[r2SCAN+U] Cr₂NaO₈Th (I-4m2): Na-site Vzz = 0.33 ×10²¹ V/m², asymmetry parameter η of the Na EFG tensor = 0.00, abs(CQ) for Na = 0.827 MHz, highest nuclear quadrupole resonance frequency of sodium = 0.413 MHz, Th-site Vzz = 29.5 ×10²¹ V/m², asymmetry parameter η of the Th EFG tensor = 0.00
[r²SCAN] HfSb (P213), (110) surface: work function φ = 4.54 eV
[r²SCAN] Ga₃La₂Ni₂ (C2/m): density of electronic states at εF = 0.66 per eV per atom
[HSE12s] GeSi₄Sn₃ (P2): Debye temperature from elastic constants = 365.3 K
[r2SCAN shifted to the HSE06 gap] B₂Li₃O₆Sc (P2₁/c): photon energy at which the direct absorption coefficient reaches 1 μm⁻¹ = 6.93 eV, computed E_onset − Eg = 0.23 eV, photon energy at which the direct absorption coefficient reaches 10 μm⁻¹ = 7.17 eV, α_dir(589 nm) = 0.00 per μm, ideal solar conversion efficiency of a 0.5 micron thick PV cell without phonon-assisted absorption = 0.0 %
[r2SCAN+U] NiO₂₄P₆Sb₃ (R3): electron eff. mass (ab plane) = 38 m₀
[r²SCAN] InIrSc₂ (P4/mmm): G-modulus = 53.7 GPa, E-modulus = 137 GPa, Poisson's ratio = 0.27, ρ_calc = 8.42 g/cm^3, incompressibility K = 99.6 GPa, AU = 0.72
[r2SCAN with HSE06 band edges] BBaF₂GaO₃ (P6₃/m), interstitial hydrogen, in the growth that favours it most: E_form at the VBM (q = +1) = -2.24 eV, E_form at the VBM (q = -1) = 7.33 eV
[r2SCAN+SOC] Ge4TeSe3 (Pmn21) (remark: The undoped crystal's own electrons and holes change the coefficient by 10 μV/K or more up to 10¹⁸ per cm³ at 600 K and up to 10¹⁹ at 900 K, and the second set's often at heavier doping and lower temperature too. Those values hang on the gap, and on giving electrons and holes the same relaxation time. r2SCAN usually makes a gap too narrow. HSE06 gives these bands a gap of 0.81 eV): intrinsic thermopower at 300 K with a scattering rate proportional to the density of states = 522 μV K⁻¹, intrinsic thermopower at 600 K with a scattering rate proportional to the density of states = 145 μV K⁻¹, intrinsic thermopower at 900 K with a scattering rate proportional to the density of states = 59 μV K⁻¹
[HSE] La₃Se₆Y (P2₁/c): computed energy gap = 2.66 eV
[r²SCAN] Al₂Au₄GaY (R-3m): volume-normalized absorption cross section of a small nanosphere in water (400–700 nm) = 14 μm²/μm³, volume-normalized absorption cross section of a small nanosphere in water (700–1350 nm) = 3.9 μm²/μm³
[r²SCAN] CoPt4Cu (P4/mmm): ΔEf = -0.13 eV/atom
[r2SCANh] SnWO4 (Ama2): volume per atom = 13.7 A^3/atom; vs experiment: SnWO4 (Pnna): volume 13.65 Å³/atom (diffraction)
[r2SCAN+rVV10] C₈H₄Cl₂N₂ (C2/c): volume per atom = 11.8 A^3/atom; vs experiment: volume 12.25 Å³/atom (120 K, diffraction)
[r²SCAN] BaGa2O4 (Cmc21): rms vibrational amplitude of barium along a single axis at T = 298 K = 0.091 Å, rms vibrational amplitude of gallium along a single axis at T = 298 K = 0.078 Å, rms vibrational amplitude of oxygen along a single axis at T = 298 K = 0.104 Å
[vdW-DF2] Cl₄Te (C2/c): ΔEf = -0.78 eV/atom; vs experiment: formation enthalpy -326.4 kJ/mol (298 K)
[r2SCAN+rVV10] Cl₆NpSnTl (P-31c): volume per atom = 33.0 A^3/atom
[HSE] BaLaTe₂ (R-3m), -1% biaxial strain in the (0001) plane: volume per atom = 37.4 A^3/atom
[HSE] Hg₂SSn (P2₁/m): computed energy gap = 0.00 eV
[r2SCAN+U] CaF₆Mn (R-3): average on-site force constant of Ca = 136 N/m, average on-site force constant of Mn = 669 N/m, average on-site force constant of F = 148 N/m
[r2SCAN+rVV10] CaGaNiSr (R3m): plasma energy = 4.14 eV, Fermi velocity vF (rms) = 4.73 ×10⁵ m/s, resistivity–mean free path product (ρλ) = 14.6 ×10⁻¹⁶ Ω m², plasma frequency along the direction where it is lowest = 3.43 eV, plasma frequency along the direction where it is highest = 4.46 eV, figure of merit ρλ along the optimal transport axis = 13.0 ×10⁻¹⁶ Ω m²
[r²SCAN] EuGe₂Ru₂ (103) (I4/mmm), terminated by Ru over Ge: surface energy γ = 1.42 J/m2
[r²SCAN] O₇Ta₂Th (C2/m): average on-site force constant of Th = 259 N/m, average on-site force constant of Ta = 522 N/m, average on-site force constant of O = 230 N/m
[r2SCAN+U] Br₆KPuV (P-31c): E_hull = 26 meV per atom, ρ_calc = 4.24 g/cm^3
[rVV10] C₂₂H₁₂N₂O₂S (P-1): d_max from O to its first coordination shell = 1.458 Å
[r²SCAN] Au₆CuMg (P4/mmm): ΔEf = -0.21 eV/atom
[HSE06+SOC] GaHgSbTe (R3m), holes in the valence band: (S²σ/τ)_max at T = 300 K = 3.2 ×10¹⁰ W/(m K² s), (S²σ/τ)_max at T = 600 K = 11 ×10¹⁰ W/(m K² s), (S²σ/τ)_max at T = 900 K = 21 ×10¹⁰ W/(m K² s)
[r2SCAN+D3(BJ)] YLuGa2Te6 (Cm): ρ_calc = 5.801 g/cm^3, mean nearest-neighbour distance = 2.697 Å, cell length a = 22.43 Å, cell length b = 4.237 Å, lattice parameter c = 7.041 Å, β angle of the conventional unit cell = 90.19 deg
[r2SCAN+rVV10 shifted to the HSE06 gap] AgCuK₄Sb₂ (C2/m): n(0) = 2.59, electronic contribution to the dielectric constant = 6.72, 589 nm refractive index = 3.24, long-wavelength Δn = 0.443, optical birefringence at 589 nm = 0.756, photon energy at which the direct absorption coefficient reaches 1 μm⁻¹ = 2.20 eV
[r²SCAN] Ge(111)/OsO₂ interface: interface energy = -1.58 J/m2
[HSE] AlGaTe₂ (Pnma): computed energy gap = 1.49 eV
[r2SCAN+rVV10] MoS₂SnTe₂ (P-3m1), on the lattice of ZrSnS2Te2: mean nearest-neighbour distance = 2.723 Å, mean distance d_avg of the 6 nearest atoms from the Mo site = 2.537 Å